Simulation summary

Ni2PdF6 (space group P-31m) was studied in DFT-HSE06, where its calculated direct band gap equals 4.14 eV.
cubic strontium germanate was studied in GW (G₀W₀@r2SCAN), where its calculated direct band gap equals 3.31 eV, its VBM quasiparticle weight Z equals 0.78, its quasi-particle pole strength at the conduction band bottom equals 0.84, its calculated SOC-corrected band gap equals 2.57 eV and its calculated min. direct gap (incl. SOC) equals 3.29 eV. When it is measured, the smallest direct gap is 3.5 eV (cubic perovskite) and the band gap is 2.7 eV (cubic perovskite).
Within DFT-r2SCAN, InAs3O6 (space group P2_1) is found to have a calculated direct band gap of 3.42 eV and a calculated SOC-corrected band gap of 3.38 eV.
Rb3NpO4(OH)2·3H2O (space group C2/c) was studied in DFT-HSE06, where its calculated direct band gap equals 3.83 eV, its calculated SOC-corrected band gap equals 3.41 eV and its calculated min. direct gap (incl. SOC) equals 3.41 eV.